r2SCAN+rVV10 gives Rh(001) on VB(101) (CrB structure) (remark: this method failed its lab check) a work of separation of 5.28 J/m², a work of adhesion (capped at twice the metal surface energy) of 5.28 J/m² and a contact angle (CA) of 44 °.
DFT (r2SCAN) predicts that Sc3As2Te (space group I4/mmm) has a Re εr at 633 nm wavelength of 8.3 and an imaginary dielectric function ε2(633 nm) of 8.8.
When VIr (P4/mmm) is measured, the volume is 14.00 Å³/atom (diffraction). vdW-DF-C09 gives VIr (space group Cmcm) a cell volume per atom of 13.6 Å3/atom.
r2SCAN+rVV10 with HSE06 band edges predicts that Sb_Sn in chalcopyrite CdSnAs2 has a (+/0) donor level above the valence band of 0.27 eV and a donor ionization energy (+/0) of 0.00 eV.
r2SCAN+rVV10 predicts that NiSBr (space group Pmmn) has an EFG tensor eigenvalue Vzz for Ni of -5.66 ×10²¹ V/m², a η of the EFG at Ni of 0.06, a Ni quadrupolar coupling constant CQ (absolute value) of 22.2 MHz, a highest-frequency Ni NQR line of 11.1 MHz, an EFG tensor eigenvalue Vzz for S of -3.08 ×10²¹ V/m² and a η of the EFG at S of 0.88.
r2SCAN+rVV10 predicts that SrCoGe (space group P4/nmm) has an average Bader volume per Sr atom of 26.9 Å^3, an average Bader volume per Co atom of 14.4 Å^3 and an average Bader volume per Ge atom of 30.6 Å^3.
DFT (r2SCAN) gives Cs2CaCdBr6 (space group Fm-3m) a cell volume per atom of 35.6 Å3/atom.
r2SCAN with independent particles and HSE06's gap, at long wavelengths predicts that BaCd2P2 (space group P-3m1) has a Δn(ω→0) in the IPA of 0.075 and an independent-particle refractive index in the long-wavelength limit of 3.14.
PBEsol+DMFT at 600 K with a fixed double counting, paramagnetic predicts that ZrTi3Cr2Mn6 (space group P3m1) (double counting: fixed, bands: pbesol, kelvin: 600) has a band gap of the paramagnetic state from DMFT of 0.0 eV, a DMFT quasiparticle mass enhancement m*/mb of 1.83, an electronic specific heat coefficient γ per formula unit from dynamical mean-field theory of 78.6 mJ/(mol K²), a max. long-lived local moment mz (DMFT, PM phase) of 0.99 μB and a largest DMFT instantaneous local moment m_inst along the spin quantisation axis of 2.34 μB.
r2SCAN with hybrid band edges gives a GaN channel with an a-In0.7Ti0.3O1.65 dielectric (remark: a learned potential made the glass; this method failed a lab check: barrier for electrons) a conduction band discontinuity (In0.7Ti0.3O1.65 relative to GaN) of -0.635 eV.
DFT (r2SCAN) gives CaPt2Ga2 (space group P4/nmm) a cell volume per atom of 18.6 Å3/atom.
DFT (r2SCAN) predicts that VNi6Zn (space group P4/mmm) has a net magnetization of 0.074 T and a DOS spin polarization at EF of -74 %.
r2SCAN+U predicts that PuHfF7 (space group P21) has a cell volume per atom of 16.8 Å3/atom.
DFT-PBEsol gives Pd3Zn (space group I4/mmm) a lowest optical phonon frequency at Γ (imaginary shown as negative) of 134.6 cm⁻¹.
r2SCAN with HSE06 band edges gives Cl on O's site in Hf3O3N2 (space group Cm) (site 2a at 0.91 0 0.82) a number of unpaired electrons in the +1 charge state of 0.00, a number of unpaired electrons in the 0 charge state of 1 and a number of unpaired electrons in the -1 charge state of 0.00.
PBE+D3 gives Ruddlesden-Popper Sr2TiO4 (space group I4/mmm) (remark: of the electrons alone, at long wavelengths) a RI of 2.23 and a birefringence Δn of 0.0677.